First-principles data

[r2SCAN meta-GGA] As2 Hg1 O6 (space group P-31m, #162), T = 600 K: median speed (heat carriers along the best direction) = 2.3 km/s, median lifetime (heat carriers along the best direction) = 1.2 ps
[HSE06 hybrid DFT] B1 Ca1 Ga1 O4 (space group Ccc2, #37), substitutional Li impurity at the Ca site (remark: further charges may be stable): transition level above valence band (+1/-1) = 1.17 eV, transition level below conduction band (+1/-1) = 4.69 eV
[PBEsol+DMFT] NiPd4In (space group Cmmm): largest lasting moment of a d shell in the paramagnet = 0.771 μB, largest instantaneous moment of a d shell = 1.053 μB
[rSCAN] Nb1 Pt3 (space group P6_3/mmc, #194): density of states within about 0.4 eV of the Fermi level = 0.572 states/eV per atom
[strained cells' stresses (r2SCAN+rVV10)] TlIn3S3 (space group Pnnm), temperature: 300, bands: hse06, carriers: electrons, doping: 19: longitudinal modulus, as AMSET was given it = 64 GPa
[r2SCAN+U shifted to the HSE06 gap] chromium niobate (CrNbO4) (space group Pbcn, #60): refractive index at 589 nm (along a) = 2.53, refractive index at 589 nm (along b) = 2.47, refractive index at 589 nm (along c) = 2.46
[r2SCAN meta-GGA] Ga3 In1 Y3 (space group C2/m, #12): energy of formation = -0.7 eV/atom
[r2SCAN+rVV10 with HSE06 band edges] orthorhombic MgSiN2 (010) contacted by cubic Rh (110) (remark: this method failed a lab check: a barrier's change between two metals on one substrate): electron barrier = 3.23 eV, hole barrier = 2.35 eV
[r2SCAN+U] Ce1 Cl6 In3 (space group P2_1/c, #14): calculated least direct gap = 2.13 eV
[r2SCAN, quasi-harmonic to first order] Ta3Al3C (space group Fd-3m): mean linear thermal expansion at 300 K by r2SCAN = 7.1 10⁻⁶/K, mean linear thermal expansion from 300 to 1000 K by r2SCAN = 8.0 10⁻⁶/K, mean Grüneisen parameter at 300 K by r2SCAN = 1.76, thermal pressure coefficient at 300 K by r2SCAN = 4.26 MPa/K
[r2SCAN+SOC] Ge1 N1 Ti2 (space group R-3m, #166): density of states within about 0.2 eV of the Fermi level = 0.611 states/eV per atom, mean Fermi velocity = 4.136 10⁵ m/s
[r2SCAN meta-GGA] Al9 Fe3 La2 (space group C2/c, #15): states at the Fermi level per eV per atom of its element (La 5d) = 0.45, states at the Fermi level per eV per atom of its element (La 4f) = 0.083, states at the Fermi level per eV per atom of its element (Fe 3d) = 1.09, states at the Fermi level per eV per atom of its element (Al 3p) = 0.19
[r2SCAN+rVV10] RbCdAs (space group P63/mmc): energy of formation = -0.5 eV/atom
[r2SCAN meta-GGA] Ba2Cu3O2Se2 (space group I4/mmm): volume = 18 Å³/atom
[HSE06 hybrid DFT] Ba6Bi2PSe (space group P21/c): calculated band gap = 0.0 eV
[r2SCAN with HSE06 band edges] epitaxial HfO2–Si (001) interface, with 2 added O atoms (remark: this method failed its lab check): hole barrier = 3.66 eV, photoemission threshold = 1.83 eV
[TASK] Ga5AlP4As2 (space group P3m1): calculated smallest direct gap = 1.764 eV
[r2SCAN meta-GGA] Cd1 Cu7 (space group Fm-3m, #225), at 20 gigapascals: lattice constant a = 7.125 Å, density = 10.23 g/cm³, mean distance to the nearest neighbour = 2.519 Å, shortest distance from Cu to its first shell of neighbours = 2.519 Å, longest distance from Cu to its first shell of neighbours = 2.519 Å, change in volume = -10.13 %
[r2SCAN with HSE06 band edges] Ca4 O19 P6 (space group P-1, #2), substitutional La impurity at the Ca site, Wyckoff 2i, x = 0.19, y = 0.01, z = 0.63, growth conditions giving the defect its lowest formation energy: formation energy with Fermi level at valence band top (charge +1) = -3.14 eV, formation energy with Fermi level at valence band top (charge 0) = 2.85 eV, formation energy with Fermi level at valence band top (charge -2) = 11.97 eV, formation energy with Fermi level at valence band top (charge -3) = 17.15 eV
[r2SCAN meta-GGA] Mg5 Pd6 Pt1 (space group Immm, #71): shear modulus = 46.6 GPa, Young's modulus = 124 GPa, Poisson ratio = 0.33, density = 8.54 g/cm³, hydrostatic bulk modulus = 121 GPa, universal anisotropy index = 1.6
[DFT (PBEsol)] Ti9Al3C2N (space group P-3m1), -1.2% biaxial strain in the (10-10) plane: volume = 14 Å³/atom
[AM05] Zr2N2Te (space group P63/mmc): volume = 16 Å³/atom
[DFT (PBEsol)] Cl5 Rb2 S1 Ta1 (space group I4mm, #107) (remark: doubtful): mean electron mass = 1.52 m_e
[r2SCAN with HSE06 band edges] BeZnGe2As4 (space group I-4), O on As's site: zero phonon line (electron capture at charge 0) = 0.90 eV, relaxation energy (electron capture at charge 0) = 0.43 eV, mean phonon energy (electron capture at charge 0) = 25 meV, lower bound on the Huang Rhys factor (electron capture at charge 0) = 17.2, classical barrier to nonradiative capture (electron capture at charge 0) = 0.13 eV, emission peak if radiative (electron capture at charge 0) = 0.47 eV
[r2SCAN meta-GGA] laurionite (lead hydroxide chloride) (remark: without LO-TO splitting): top optical phonon = 3750 cm-1; vs measured: highest zone-centre phonon 3506 cm⁻¹ (Raman microscopy)
[r2SCAN+U+rVV10] Br4 Cl2 Tl2 V1 (space group C2/m, #12): field gradient Vzz (Tl) = 1.79 ×10²¹ V/m², field gradient's asymmetry (Tl) = 0.66, field gradient Vzz (V) = 3.57 ×10²¹ V/m², field gradient's asymmetry (V) = 0.01, quadrupole coupling size (V) = 4.49 MHz, highest NQR line (V) = 0.963 MHz
[r2SCAN meta-GGA] Ba1 Co1 Ir1 P2 (space group I-4m2, #119): calculated band gap with spin-orbit coupling = 0.00 eV
[r2SCAN+D3(BJ)] Pt1 S2 Se1 Sn1 Te1 (space group C2/m, #12): energy of formation = -0.5 eV/atom
[r2SCAN meta-GGA] B1 La1 S3 (space group Pna2_1, #33): largest Pockels coefficient = 4.66 pm/V, largest n3r = 70.1 pm/V, largest n3r over the permittivity along the field = 4.33 pm/V
[r2SCAN+rVV10] trigonal SiO2 (10-10) on top of rhombohedral NaHF2 (11-20), lattice match 3: shortest distance across = 1.02 Å
[DFT (PBEsol)] Al3 In1 P4 (space group Pmm2, #25): lowest optical phonon at the zone centre (negative if imaginary) = 78.46 cm⁻¹
[r2SCAN meta-GGA] OsO2 (space group P42/mnm): interband ε2 (0.5 eV) = 52, interband ε2 (0.75 eV) = 32, interband ε2 (1 eV) = 24, interband ε2 (1.25 eV) = 24, interband ε2 (1.5 eV) = 18, interband ε2 (2 eV) = 3.4